Calculated properties

Formula  Symmetry  Theory  Result  experimental value
NiZnP2O7  P-1, no. 2  r2SCAN+U  elastic shear modulus 59.2 GPa; Young modulus 146 GPa; Poisson coefficient 0.23; mass density 4.24 g/cm3; bulk modulus under hydrostatic loading 78.9 GPa; universal anisotropic index 0.91  -
Pt6MgSb  P4/mmm, no. 123  r²SCAN  elastic shear modulus 72.1 GPa; Young modulus 195 GPa; Poisson coefficient 0.35; mass density 17.3 g/cm3; bulk modulus under hydrostatic loading 214 GPa; universal anisotropic index 0.22  -
AlTaHfC  P-6m2, no. 187  r²SCAN  elastic shear modulus 125 GPa; Young modulus 304 GPa; Poisson coefficient 0.21; mass density 10.9 g/cm3; bulk modulus under hydrostatic loading 177 GPa; universal anisotropic index 0.07  -
C6H6N2O4  Pc, no. 7  r2SCAN+rVV10  elastic shear modulus 8.3 GPa; Young modulus 21.8 GPa; Poisson coefficient 0.31; mass density 1.78 g/cm3; bulk modulus under hydrostatic loading 18.4 GPa; universal anisotropic index 1.4  -
CoLuSi  Pnma, no. 62  r²SCAN  elastic shear modulus 77.0 GPa; Young modulus 191 GPa; Poisson coefficient 0.24; mass density 9.24 g/cm3; bulk modulus under hydrostatic loading 121 GPa; universal anisotropic index 0.42  -
C8H4O4Zn  P21/c, no. 14  r2SCAN+rVV10  elastic shear modulus 9.3 GPa; Young modulus 23.7 GPa; Poisson coefficient 0.28; mass density 2.17 g/cm3; bulk modulus under hydrostatic loading 16.6 GPa; universal anisotropic index 2.6  -
Cu2PO4F  C2/c, no. 15  r²SCAN  elastic shear modulus 55.5 GPa; Young modulus 146 GPa; Poisson coefficient 0.32; mass density 4.65 g/cm3; bulk modulus under hydrostatic loading 130 GPa; universal anisotropic index 0.44  -
Pd20Y3P6  Fm-3m, no. 225  r²SCAN  elastic shear modulus 38.6 GPa; Young modulus 107 GPa; Poisson coefficient 0.39; mass density 9.47 g/cm3; bulk modulus under hydrostatic loading 165 GPa; universal anisotropic index 0.30  -
AuMg2BaGe  I4mm, no. 107  r²SCAN  elastic shear modulus 29.0 GPa; Young modulus 73.2 GPa; Poisson coefficient 0.26; mass density 6.08 g/cm3; bulk modulus under hydrostatic loading 51.6 GPa; universal anisotropic index 0.28  -
Ni2PdSe4  P-1  r²SCAN  elastic shear modulus 30.8 GPa; Young modulus 82.0 GPa; Poisson coefficient 0.33; mass density 6.98 g/cm3; bulk modulus under hydrostatic loading 77.5 GPa; universal anisotropic index 0.97  -
Al4AuRhSr2  Amm2, no. 38  r²SCAN  elastic shear modulus 36.1 GPa; Young modulus 89.7 GPa; Poisson coefficient 0.24; mass density 5.34 g/cm3; bulk modulus under hydrostatic loading 55.5 GPa; universal anisotropic index 0.72  -
Mn5Nb4Ge3  C2/m, no. 12  r²SCAN  elastic shear modulus 101 GPa; Young modulus 243 GPa  -
hexagonal diamond Si  P63/mmc  r²SCAN  elastic shear modulus 67.7 GPa; Young modulus 165 GPa; Poisson coefficient 0.22; mass density 2.31 g/cm3; bulk modulus under hydrostatic loading 96.8 GPa; universal anisotropic index 0.23  Si (Fd-3m): shear modulus = 64 GPa (300 K), Young's modulus = 160 GPa (298 K), Poisson's ratio = 0.27 (single crystal, in (100) plane); Si (diamond type, Fd-3m): density = 2.33 g/cm³; Si (diamond, Fd-3m): bulk modulus = 99 GPa
KB5O6(OH)4·2H2O  Aea2, no. 41  r2SCAN+rVV10  elastic shear modulus 9.7 GPa; Young modulus 26.1 GPa; Poisson coefficient 0.35; mass density 1.82 g/cm3; bulk modulus under hydrostatic loading 27.7 GPa; universal anisotropic index 3.8  density = 1.74 g/cm³ (orthorhombic, single crystal, 298 K)
MnFeSn  Cmcm  r²SCAN  elastic shear modulus 54.8 GPa; Young modulus 139 GPa; Poisson coefficient 0.27; mass density 7.95 g/cm3; bulk modulus under hydrostatic loading 97.9 GPa; universal anisotropic index 0.49  -
RuSc2BaGe  P4/nmm, no. 129  r²SCAN  elastic shear modulus 32 GPa; Young modulus 81 GPa  -
Sn3GaZr5  P63/mcm, no. 193  r²SCAN  elastic shear modulus 75 GPa; Young modulus 186 GPa  -
Ta2Mn3S8  Pbam, no. 55  r²SCAN  elastic shear modulus 23.2 GPa; Young modulus 54.9 GPa; Poisson coefficient 0.18; mass density 4.92 g/cm3; bulk modulus under hydrostatic loading 23.8 GPa; universal anisotropic index 2.0  -
SnIn5Sb3Te  P1, no. 1  r2SCAN+rVV10  elastic shear modulus 19.9 GPa; Young modulus 51.7 GPa; Poisson coefficient 0.30; mass density 5.60 g/cm3; bulk modulus under hydrostatic loading 42.6 GPa; universal anisotropic index 0.64  -
trigonal BaSi2  -  r²SCAN  elastic shear modulus 41.9 GPa; Young modulus 100 GPa; Poisson coefficient 0.20; mass density 4.20 g/cm3; bulk modulus under hydrostatic loading 53.8 GPa; universal anisotropic index 1.1  density = 4.26 g/cm³ (high-pressure form, EuGe2 type); BaSi2 (Pnma): bulk modulus = 27.94 GPa (powder, high-pressure X-ray diffraction)
Ir4Sc11  Fm-3m, no. 225  r²SCAN  elastic shear modulus 36 GPa; Young modulus 98 GPa  -
Ir5Nb4Hf  P4/mmm, no. 123  r²SCAN  elastic shear modulus 100 GPa; Young modulus 267 GPa; Poisson coefficient 0.33; mass density 15.6 g/cm3; bulk modulus under hydrostatic loading 263 GPa; universal anisotropic index 0.62  -
RhCeAs  Pnma, no. 62  r²SCAN  elastic shear modulus 31.9 GPa; Young modulus 86.8 GPa; Poisson coefficient 0.36; mass density 8.69 g/cm3; bulk modulus under hydrostatic loading 93.6 GPa; universal anisotropic index 0.97  bulk modulus = 70 GPa (250 K, synchrotron powder XRD in a diamond anvil cell to 2.5 GPa)
MgPtIn  P-62m  r²SCAN  elastic shear modulus 25.9 GPa; Young modulus 70.9 GPa; Poisson coefficient 0.37; mass density 9.72 g/cm3; bulk modulus under hydrostatic loading 74.8 GPa; universal anisotropic index 3.1  -
Ni3In2Sb  P3m1  DFT-LDA  elastic shear modulus 57 GPa; Young modulus 149 GPa  -
Sc5RuAl4  P4/mmm  r²SCAN  elastic shear modulus 52.2 GPa; Young modulus 132 GPa; Poisson coefficient 0.26; mass density 3.87 g/cm3; bulk modulus under hydrostatic loading 90.8 GPa; universal anisotropic index 3.4  -
Sn3Ru2La3  C2/m, no. 12  r²SCAN  elastic shear modulus 33.7 GPa; Young modulus 87.0 GPa; Poisson coefficient 0.29; mass density 7.76 g/cm3; bulk modulus under hydrostatic loading 67.6 GPa; universal anisotropic index 1.3  -
Ca2Rh3Cu  R-3m  r²SCAN  elastic shear modulus 47.1 GPa; Young modulus 125 GPa; Poisson coefficient 0.32; mass density 7.24 g/cm3; bulk modulus under hydrostatic loading 116 GPa; universal anisotropic index 0.30  -
LaMgGa  P-62m  r2SCAN+rVV10  elastic shear modulus 37.9 GPa; Young modulus 92 GPa  -
PdRhMn2  Cmmm, no. 65  r²SCAN  elastic shear modulus 71.0 GPa; Young modulus 185 GPa; Poisson coefficient 0.30; mass density 9.27 g/cm3; bulk modulus under hydrostatic loading 153 GPa; universal anisotropic index 1.8  -
HgZnSn2Sb4  I-4  r2SCAN+rVV10  elastic shear modulus 23 GPa; Young modulus 60 GPa  -
La6CN3F2  C2/m, no. 12  r²SCAN  elastic shear modulus 53.2 GPa; Young modulus 136 GPa; Poisson coefficient 0.28; mass density 6.83 g/cm3; bulk modulus under hydrostatic loading 101 GPa; universal anisotropic index 0.34  -